Computed values

Task: estimate the PBEsol result for rhombohedral strontium nitride iodide (Sr2NI) (R3̄m).
Answer: standard entropy at 298.15 K 148.24 J/(mol K)

Task: estimate the PBEsol result for trigonal HgCdSSe (P3m1).
Answer: standard entropy at 298.15 K 174.16 J/(mol K)

Task: estimate the PET-OMAD-S (machine-learned potential) result for trigonal magnesium arsenide (Mg3As2).
Answer: standard entropy at 298.15 K 159.10 J/(mol K)

Q: What does PBEsol give for trigonal B₂AlP₂Sb (P3m1)?
A: The standard entropy at 298.15 K is 110.34 J/(mol K).

Task: estimate the PBEsol result for trigonal ZnMgSSe (P3m1).
Answer: standard entropy at 298.15 K 127.80 J/(mol K)

Q: What does PBEsol give for trigonal ordered In₀.₅Al₀.₅P (P3m1)?
A: The standard entropy at 298.15 K is 54.02 J/(mol K).

Q: What does PBEsol give for tetragonal TaHfCN (P4/mmm)?
A: The standard entropy at 298.15 K is 84.96 J/(mol K).

Q: What does PBEsol give for alpha-lanthanum dicarbide (LaC2)?
A: The standard entropy at 298.15 K is 71.34 J/(mol K).
Measurements on LaC2 (I4/mmm) find a standard entropy of 17 cal/(mol K) (298 K).

Task: estimate the PBEsol result for wurtzite indium(III) phosphide (InP).
Answer: standard entropy at 298.15 K 64.92 J/(mol K)
Experiment gives InP (F-43m) a standard entropy of 59.8 J/(mol K) (298 K).

Task: estimate the PET-OMAD-S (machine-learned potential) result for rhombohedral GaBP₂ (R3m).
Answer: standard entropy at 298.15 K 75.48 J/(mol K)

Task: estimate the LDA result for NaYSe2 (R-3m).
Answer: standard entropy at 298.15 K 145.96 J/(mol K)

Task: estimate the PBEsol result for tetragonal rutile stannic oxide (SnO2) (3 GPa).
Answer: standard entropy at 298.15 K 55.50 J/(mol K)
In the lab, SnO2 (tetragonal, P42/mnm) at ambient pressure shows a standard entropy of 49 J/(mol K) (298.15 K).

Task: estimate the PET-OMAD-S (machine-learned potential) result for hexagonal BiAgBa (P6₃/mmc).
Answer: standard entropy at 298.15 K 158.04 J/(mol K)

Q: What does PBEsol give for zircon-type ScPO4 (I41/amd)?
A: The standard entropy at 298.15 K is 83.76 J/(mol K).

Task: estimate the PBEsol result for SrMg2As2 (P-3m1).
Answer: standard entropy at 298.15 K 163.45 J/(mol K)

Q: What does PBEsol give for rhombohedral sodium indate (NaInO2) (R3̄m)?
A: The standard entropy at 298.15 K is 88.12 J/(mol K).

Task: estimate the PBEsol result for trigonal AlGa₂N₃ (P3m1).
Answer: standard entropy at 298.15 K 86.40 J/(mol K)

Q: What does PET-OMAD-S (machine-learned potential) give for rhombohedral BAl₃As₄ (R3m)?
A: The standard entropy at 298.15 K is 206.80 J/(mol K).

Q: What does PBEsol give for tetragonal NbHfC₂ (P4/mmm)?
A: The standard entropy at 298.15 K is 73.16 J/(mol K).

Q: What does PET-OMAD-S (machine-learned potential) give for trigonal GaSrGeH (P3m1)?
A: The standard entropy at 298.15 K is 118.92 J/(mol K).

Task: estimate the PBEsol result for rhombohedral cadmium germanium nitride (CdGeN2) (R3̄m).
Answer: standard entropy at 298.15 K 87.52 J/(mol K)

Task: estimate the PET-OMAD-S (machine-learned potential) result for rhombohedral Al4C3 (R-3m) (at 20 GPa).
Answer: standard entropy at 298.15 K 79.52 J/(mol K)
In the lab, Al4C3 (R-3m) at ambient pressure shows a standard entropy of 88.97 J/(mol K) (powder, 298.15 K, third-law integration of adiabatic calorimetry from 18 K).

Q: What does PET-OMAD-S (machine-learned potential) give for hexagonal rhodium monotelluride (RhTe) (P6₃/mmc)?
A: The standard entropy at 298.15 K is 80.78 J/(mol K).

Q: What does PBEsol give for tetragonal W₂Nb (I4/mmm)?
A: The standard entropy at 298.15 K is 93.30 J/(mol K).

Task: estimate the PBEsol result for trigonal Ga₂PN (P3m1).
Answer: standard entropy at 298.15 K 91.52 J/(mol K)

Task: estimate the PBEsol result for tetragonal Al₃Cu (I4/mmm).
Answer: standard entropy at 298.15 K 124.08 J/(mol K)

Task: estimate the PBEsol result for tetragonal LuYP₂O₈ (I4̄m2).
Answer: standard entropy at 298.15 K 193.3 J/(mol K), mean long-wavelength refractive index 1.836 and signed birefringence (nε − nω) 0.107

Q: What does PBEsol give for trigonal HfMoC₂ (P3̄m1)?
A: The standard entropy at 298.15 K is 85.60 J/(mol K).

Q: What does PBEsol give for Ti2CN (P4/mmm)?
A: The standard entropy at 298.15 K is 52.68 J/(mol K).

Task: estimate the PET-OMAD-S (machine-learned potential) result for D022 titanium trialuminide (TiAl3) (I4/mmm) (1.5 GPa).
Answer: standard entropy at 298.15 K 89.08 J/(mol K)
When TiAl3 (γ, I4/mmm) at ambient pressure is measured, the standard entropy is 94.6 J/(mol K) (298 K).

Q: What does PBEsol give for 2H-silicon carbide (SiC) (P6₃mc) (4 GPa)?
A: The standard entropy at 298.15 K is 16.922 J/(mol K).
Experimentally, SiC (α, P63mc) at ambient pressure has a standard entropy of 16.6 J/(mol K) (298 K).

Task: estimate the PBEsol result for hexagonal osmium (Os) (P6₃/mmc).
Answer: standard entropy at 298.15 K 31.88 J/(mol K)
As measured, Os (P63/mmc) has a standard entropy of 32.6 J/(mol K) (hcp, 298 K).